tetragonal Nb₆MoCo [I4/mmm] / r2SCAN / volume 17 Å³ per atom
tetragonal NdPt₂Ge₂ [I4/mmm] / r2SCAN / volume 19 Å³ per atom
rhombohedral CsRb₂Ag₃Bi₂ [R3̄m] / r2SCAN / volume 36 Å³ per atom
orthorhombic Er₄Ni₁₃C₄ [Cmmm] / r2SCAN / volume 12 Å³ per atom [observed: volume = 12.86 Å³/atom (diffraction)]
Sc2TaC2 [P-3m1] / r2SCAN / volume 14 Å³ per atom
tetragonal Si₅C₃ [P4̄m2] / r2SCAN / volume 13 Å³ per atom
orthorhombic Ti₂AuB₂ [Cmmm] / PBEsol / volume 12 Å³ per atom
rhombohedral AgRuF₆ [R3̄] / r2SCAN / volume 15 Å³ per atom
orthorhombic Mg₂MnPN₄ [Fmm2] / PBEsol / volume 11 Å³ per atom
tetragonal SrAg₂GaGe [I4mm] / vdW-DF-cx / volume 21 Å³ per atom
tetragonal Ca₂IrCu₃Ga₄ [P4̄m2] / r2SCAN / volume 17 Å³ per atom
tetragonal LaVS₄ [I4₁/a] / PBEsol / volume 23 Å³ per atom
monoclinic PbZr₃O₇ [P2₁/m] / r2SCAN / volume 15 Å³ per atom
tetragonal ScMgIr [I4mm] / r2SCAN / volume 18 Å³ per atom
orthorhombic AgRuGa [Pmmm] / LAK / volume 19 Å³ per atom
monoclinic CaPtCl₆ [C2/c] / r2SCAN+rVV10 / volume 24 Å³ per atom
monoclinic CuGeO₃ [C2/m] / r2SCAN+U+rVV10 / volume 11 Å³ per atom [observed: CuGeO3 (Pmma): volume = 11.95 Å³/atom (diffraction)]
pyrochlore Gd₂Mn₂O₇ / r2SCAN+U / volume 11 Å³ per atom
Li2TlAsI6 [R-3], -1% uniaxial strain along [0001] / optB88-vdW / volume 37 Å³ per atom
hexagonal ZnNb₄S₈ [P6₃mc] / r2SCAN / volume 20 Å³ per atom
rhombohedral ThSn₆Ru₄Te₆ [R3̄] / PBEsol / volume 24 Å³ per atom
tetragonal PbGe₂O₆ [P4₂/mnm] / r2SCAN / volume 11 Å³ per atom
triclinic CsSn₂MoF₈ [P1̄] / r2SCAN+U / volume 19 Å³ per atom
Sb4Te3 [R-3m], +2.4% uniaxial strain along [0001] / SCAN+rVV10 / volume 32 Å³ per atom [observed: unstrained Sb4Te3 (R-3m): volume = 31.50 Å³/atom (293 K, diffraction)]